Calculated properties

Q: What does a hybrid's calculation of manganese's light (HSE06 ΔSCF on r2SCAN+U's structure, scaled to measurement) give for NaSrMoReO8 [No. 82]?
A: The Mn²⁺ emission energy is 2.44 eV.